Computed values

r²SCAN predicts that K2CuNbS4 (space group Fddd) has a volume of 26.5 Å³ per atom. Measurements on K2CuNbS4 (Fddd) find a volume of 26.50 Å³/atom (diffraction).
PBEsol gives La2Ni2ON3 (space group Fmmm) a volume of 12.7 Å³ per atom.
r²SCAN gives La2YNi2 (space group P4/mbm) a volume of 24.0 Å³ per atom.
GFN1-xTB (tight binding) predicts that Ge2C3 (space group Imma) has a volume of 12.0 Å³ per atom.
r²SCAN+U gives Li4Fe3V3Sb2O16 (space group P1) a volume of 10.4 Å³ per atom.
r²SCAN predicts that PuNi3-type YNi3 has a volume of 14.1 Å³ per atom. In the lab, it shows a volume of 14.57 Å³/atom (diffraction).
MS-PBEl predicts that Li2MgGeS2Se2 (space group C2) has a volume of 22.8 Å³ per atom.
r²SCAN+rVV10 predicts that LiBaTeF (space group P4/nmm) has a volume of 24.3 Å³ per atom.
WC gives MoMgZn2 (space group P4/mmm) a volume of 15.3 Å³ per atom.
PBEsol predicts that Ta4NiCo (space group I422) has a volume of 15.1 Å³ per atom.
r²SCAN+U predicts that Co2(SeO3)F2 (space group Pnma) has a volume of 12.2 Å³ per atom. In experiments on it, the volume is 12.16 Å³/atom (293 K, diffraction).
rVV10 gives HfSeTe (space group P3m1) a volume of 28.6 Å³ per atom.
PET-MAD-S 1.6 (machine-learned potential) predicts that Ta3Nb7 (space group C2/m) (-0.5% biaxial strain in the (010) plane) has a volume of 18.2 Å³ per atom.
r²SCAN predicts that Ra(OH)Br (space group Pnma) has a volume of 23.6 Å³ per atom.
r²SCAN gives Ta5WMn4 (space group P4/mmm) (at 3 GPa) a volume of 14.5 Å³ per atom.
r²SCAN+rVV10 gives VCo3 (space group P6_3/mmc) (-2% (10-10) biaxial strain) a volume of 10.1 Å³ per atom. Experiment gives unstrained VCo3 (P6/mmm) a volume of 11.21 Å³/atom (diffraction).
r²SCAN+U gives NiFeHTeO6 (space group P2_1) a volume of 10.0 Å³ per atom.
r²SCAN predicts that Li3Mg2US6 (space group C2/m) has a volume of 18.4 Å³ per atom.
r²SCAN+rVV10 gives In2Sn2S5 (space group Cmc2_1) a volume of 23.3 Å³ per atom.
r²SCAN+D3(BJ) predicts that In2AlTeSe2 (space group Cm) has a volume of 30.0 Å³ per atom.
r²SCANh predicts that CuVS3 (space group Pnma) has a volume of 18.0 Å³ per atom.
PBE gives Ba3Ho2P4S16 (space group Pbcn) a volume of 25.8 Å³ per atom. Experimentally, it has a volume of 24.58 Å³/atom (293 K, diffraction).
r²SCAN+rVV10 predicts that C9H8N2O (space group P-1) has a volume of 9.0 Å³ per atom. Measurements on C9H8N2O (P-1) find a volume of 9.82 Å³/atom (293 K, diffraction).
HSE06 predicts that tetragonal CeC2 (space group I4/mmm) has a volume of 16.2 Å³ per atom. Measurements on it find a volume of 16.21 Å³/atom (diffraction).